Experiment gives AuIn2 (Fm-3m) a band gap of 0 eV (a metal, no gap). revTPSS predicts that fluorite-type AuIn₂ has a calculated band-gap energy of 0.00 eV.
When unstrained Ba2NH (R-3m) is measured, a = 4.026, c = 20.493 Å (293 K, diffraction). DFT (PBEsol) gives Ba2NH (R-3m) (-0.5% biaxial strain in the (0001) plane) an a of 3.948 Å, a length of lattice vector c of 20.52 Å, a density ρ of 5.212 g/cm³, a mean NN distance of 2.792 Å, a minimum first-shell distance around N of 2.731 Å and a d_max from N to its first coordination shell of 2.731 Å.